First-principles data

Q: What does GW (G0W0 from r²SCAN) give for LaAgOTe (space group P4/nmm)?
A: The calculated E_gap is 2.63 eV.

Task: estimate the M06-SX result for magnesium germanium nitride (space group I4̄2d) (-3.6% biaxial strain in the (110) plane, other dimensions held).
Answer: calculated E_gap 4.81 eV
Measurements on MgGeN2 (Pna21) find a band gap of 4.28 eV (film, optical transmittance).

Q: What does HSE06+D3(BJ) give for Sn₃S₂Se₄ (space group P3m1) (+0.5% uniaxial strain along [0001])?
A: The calculated E_gap is 1.34 eV.

Task: estimate the DD-RSH-CAM with spin-orbit coupling result for Ag₂CdSiSeS₃ (space group Cm).
Answer: calculated E_gap 2.34 eV

Q: What does HSE give for Sr₄Cr₃O₉ (space group P1)?
A: The calculated E_gap is 2.37 eV.

Q: What does HSE give for SrMn4F12 (space group Im-3m)?
A: The calculated E_gap is 0.00 eV.

Q: What does r²SCAN give for sodium tetratungstate (space group P1̄) (no spin)?
A: The calculated E_gap is 2.21 eV.
When Na2W4O13 (P-1) is measured, the band gap is 3.1 eV.

Q: What does r²SCAN give for Fe3Ni4Zn (space group Pmmm)?
A: The calculated E_gap is 0.00 eV.

Task: estimate the GW (G0W0 from PBEsol) result for Ge₂S₃H₂ (space group R3̄) (at 6 GPa).
Answer: calculated E_gap 3.03 eV

Task: estimate the HSE result for MgMnTeO₆ (space group P312).
Answer: calculated E_gap 3.87 eV

Q: What does HSE give for CaZnGe (space group P4/nmm)?
A: The calculated E_gap is 0.00 eV.

Task: estimate the HSE result for RbAg₂PSe₄ (space group I4̄2m).
Answer: calculated E_gap 1.30 eV

Q: What does HSE give for LaY₄Te₆ (space group Cmcm)?
A: The calculated E_gap is 0.00 eV.

Task: estimate the HSE result for LaSbS4 (space group Pc).
Answer: calculated E_gap 0.52 eV

Task: estimate the r²SCAN result for the ZrNb₃C₂N₂ (110) surface (space group P4/mmm) (6.7 Å film).
Answer: calculated E_gap 0.00 eV

Q: What does HSE give for RbCeTe₂ (space group R3̄m)?
A: The calculated E_gap is 2.12 eV.

Task: estimate the HSE result for La₃BiS₆ (space group R3̄).
Answer: calculated E_gap 3.07 eV

Q: What does HSE give for BiCrCl₆ (space group C2) (spins 120° spiral)?
A: The calculated E_gap is 3.45 eV.

Q: What does HSE give for β-ErH2 (space group Fm-3m)?
A: The calculated E_gap is 0.00 eV.

Task: estimate the rMS-RPBEl result for Mg4Pd3Zn (space group R-3m).
Answer: calculated E_gap 0.00 eV

Q: What does r²SCAN give for Ni7PdSi8 (space group P-1)?
A: The calculated E_gap is 0.00 eV.

Task: estimate the HSE result for Ca3Al2Si3 (space group Cmcm).
Answer: calculated E_gap 0.00 eV

Q: What does optPBE-vdW give for wurtzite ZnS (space group P63mc) (started as wurtzite)?
A: The calculated E_gap is 2.02 eV.
In experiments on ZnS (P63mc), the band gap is 3.91 eV (2H, 2 K, gap at Gamma).

Task: estimate the r²SCAN result for Ga₂NP (space group P3m1) (+2.4% biaxial strain in the (10-10) plane).
Answer: calculated E_gap 0.00 eV

Q: What does HSE give for cristobalite-type aluminum phosphate (space group I4̄) (-2% biaxial strain in the (001) plane)?
A: The calculated E_gap is 7.64 eV.
Measurements on unstrained AlPO4 (phase not stated) find an optical gap of 8.1 eV.

Q: What does r²SCAN give for MgZr₃Co₈ (space group R3m)?
A: The calculated E_gap is 0.00 eV.

Task: estimate the HSE result for SrYAgTe₃ (space group P2₁/m).
Answer: calculated E_gap 1.23 eV

Task: estimate the HSE result for C₆H₄F₃N (space group P2₁2₁2₁).
Answer: calculated E_gap 4.68 eV

Q: What does HSE give for RbBiMnTe₃ (space group P2₁/m)?
A: The calculated E_gap is 1.96 eV.

Q: What does GW (G0W0 from r²SCAN) give for MgBeSi₂As₄ (space group I4̄)?
A: The calculated E_gap is 2.07 eV.

Task: estimate the HSE06+D3 result for SnClF₃ (space group Cmcm) (at 4 GPa).
Answer: calculated E_gap 3.81 eV

Task: estimate the HSE result for Cs2CdCrCl6 (space group I4/mmm).
Answer: calculated E_gap 2.16 eV